Simulation summary

## Y$_7$Co$_2$Se$_2$ [#44]
DFT-r2SCAN results
net spin moment: 0.00 μB per atom

## La$_{21}$Fe$_8$Sn$_7$C$_{12}$ [#225]
DFT-r2SCAN results
net spin moment: 0.00 μB per atom

## VRuIrGa [#216], at p = 4.5 GPa
DFT-PBEsol results
net spin moment: 0.24 μB per atom

## AgNi$_4$O$_8$ [#87]
DFT-r2SCAN results
net spin moment: 0.08 μB per atom

## W$_2$MnTe$_4$Se$_2$ [#156]
PBEsol+SOC results
remark: not the ground state
net spin moment: 0.28 μB per atom

## AgClF$_2$ [#2]
r2SCAN+rVV10 results
net spin moment: 0.00 μB per atom

## CeScSb (100) surface [#139], film thickness 8.8 Å
DFT-PBEsol results
remark: doubtful
net spin moment: 0.75 μB per atom

## low-temperature magnesium nickel hydride
DFT-r2SCAN results
net spin moment: 0.00 μB per atom

## Ca$_5$In$_2$As [#140]
DFT-r2SCAN results
net spin moment: 0.00 μB per atom

## lawrencite (ferrous chloride)
r2SCAN0 results
remark: in its own antiferromagnetic order
net spin moment: 0.00 μB per atom
measured: saturation moment per atom = 1.467 μB (single crystal, in a saturating field, 4.2 K, saturation magnetisation above the metamagnetic transition)

## Zn$_2$FeTeO$_6$ [#1]
r2SCAN+U results
net spin moment: 0.00 μB per atom

## VRuFe$_4$ [#216], using the TaRuFe$_4$ cell parameters
AM05 results
remark: doubtful
net spin moment: 1.26 μB per atom